## DyCuSn (CaIn2 type, P63/mmc, 6 atoms per cell)
Measured results
unit cell volume: 127 Å³

## C12H10Br2N4Pb (P-1, Z = 1, 100 K, diffraction)
Measured results
unit cell volume: 392 Å³